Simulation summary

According to r2SCAN meta-GGA, zincblende manganese(II) sulfide (MnS) has a vibrational entropy at 50 K of 7.4 J/(mol K), a vibrational entropy at 100 K of 20.8 J/(mol K), a vibrational entropy at 200 K of 44.4 J/(mol K), a vibrational entropy at 298 K of 61.6 J/(mol K), a vibrational entropy at 600 K of 94.8 J/(mol K) and a vibrational entropy at 1000 K of 119.8 J/(mol K). When MnS (Fm-3m) is measured, the standard entropy is 80.3 J/(mol K) (298.15 K, evaluated compilation).

According to r2SCAN meta-GGA, alpha-Zn3(PO4)2 in C2/c has a constant-volume heat capacity at 50 K of 46 J/(mol K), a constant-volume heat capacity at 100 K of 101 J/(mol K), a constant-volume heat capacity at 200 K of 173 J/(mol K), a constant-volume heat capacity at 298 K of 218 J/(mol K), a constant-volume heat capacity at 600 K of 283 J/(mol K) and a constant-volume heat capacity at 1000 K of 307 J/(mol K). Experimentally, Zn3(PO4)2 (phase not stated) has a heat capacity of 234.1 J/(mol K) (298 K).

At the r2SCAN+rVV10 level, TiV2Se6 in C2/m shows an E_hull of 15 meV per atom, an energy of cohesion of 4.44 eV/atom, a DOS at the Fermi level of 0.25 per eV per atom, a Sommerfeld constant without mass enhancement of 5.40 mJ/(mol K²) and a density ρ of 5.35 g/cm3.

According to r2SCAN+rVV10, amorphous Si84Ba6B5Y5 oxynitride with 22% N (remark: a learned potential made the glass) has a S_vib(300 K) of 1.72 k_B per atom and a zero-point vibrational energy of 103 meV per atom.

According to PBEsol+DMFT, a (001) slab of orthorhombic molybdenum nickel phosphide (MoNiP) in Pnma (film 10.4 angstroms in thickness) has a coefficient of the T-linear term in the electronic heat capacity of 6.207 mJ/(mol K²).

At the r2SCAN+rVV10 level, orthorhombic barium iron selenide (BaFe₂Se₃) in Pmc2₁ shows a vibrational entropy at 50 K of 39.6 J/(mol K), a vibrational entropy at 100 K of 96.6 J/(mol K), a vibrational entropy at 200 K of 180.6 J/(mol K), a vibrational entropy at 298 K of 235.8 J/(mol K), a vibrational entropy at 600 K of 337.8 J/(mol K) and a vibrational entropy at 1000 K of 413.4 J/(mol K).

At the PBEsol+DMFT level, V3As2 in P4/m (-4.5% biaxial strain in the (110) plane) shows a coefficient of the T-linear term in the electronic heat capacity of 19.320 mJ/(mol K²).

According to a learned potential, harmonic, on a structure that the potential relaxed and DFT didn't, trigonal yttrium nickel titanium sulfide (YNiTiS₅) in P3 has an ω_upper/ω_lower of the lowest phonon gap (MLIP, 1 if none) of 1, a vibrational zero-point energy calculated with a machine learning force field of 43.0 meV per atom and a harmonic lattice entropy at 298 K from ML force field phonons of 212.8 J/(mol K).

At the r2SCAN meta-GGA level, orthorhombic lithium neodymium germanide (Li₂Nd₂Ge₃) in Cmcm shows an E_hull of 0.0 meV per atom, a DOS at the Fermi level of 0.17 per eV per atom, a Sommerfeld constant without mass enhancement of 2.73 mJ/(mol K²) and a density ρ of 6.00 g/cm3.

At the r2SCAN+rVV10 level, monoclinic cesium rubidium thorium iodide (CsRb₂ThI₈) in P2/m shows an E_hull of 23 meV per atom, an energy of cohesion of 3.18 eV/atom, a DOS at the Fermi level of 0.04 per eV per atom, a Sommerfeld constant without mass enhancement of 1.2 mJ/(mol K²), a density ρ of 4.78 g/cm3 and a heat of formation with spin-orbit effects included of -1.468 eV/atom.

At the r2SCAN, quasi-harmonic to first order, at constant pressure, with the electrons' part, if any level, tetragonal scandium cobalt boride (ScCo₂B₂) in I4/mmm shows a heat capacity at constant pressure at 300 K (r2SCAN) of 100.0 J/(mol K).

According to r2SCAN meta-GGA, Ho5Ge3C in P63/mcm has an E_hull of 14 meV per atom, a DOS at the Fermi level of 0.71 per eV per atom, a Sommerfeld constant without mass enhancement of 14.94 mJ/(mol K²) and a density ρ of 8.88 g/cm3.

At the r2SCAN+rVV10 level, glassy Hf₀.₅₄Si₀.₂₄La₀.₁₁Ti₀.₁₁O₁.₉₄ (remark: a learned potential made the glass) shows a S_vib(300 K) of 2.31 k_B per atom and a zero-point vibrational energy of 75.6 meV per atom.

At the PBEsol+DMFT level, WMo2Co2 in I4mm shows a coefficient of the T-linear term in the electronic heat capacity of 17.635 mJ/(mol K²).

According to r2SCAN meta-GGA, orthorhombic La-Ru-Ag compound La₅Ru₂Ag₂ in Cmce has an E_hull of 47 meV per atom, an energy of cohesion of 4.49 eV/atom, a DOS at the Fermi level of 0.57 per eV per atom, a Sommerfeld constant without mass enhancement of 12.06 mJ/(mol K²) and a density ρ of 7.49 g/cm3.

At the r2SCAN+rVV10 level, cubic potassium plutonium chloride (KPu₃Cl₈) in Pm-3m shows an E_hull of 0.0 meV per atom, an energy of cohesion of 4.31 eV/atom, a DOS at the Fermi level of 0.95 per eV per atom, a Sommerfeld constant without mass enhancement of 27.0 mJ/(mol K²), a density ρ of 5.41 g/cm3 and a heat of formation with spin-orbit effects included of -2.367 eV/atom.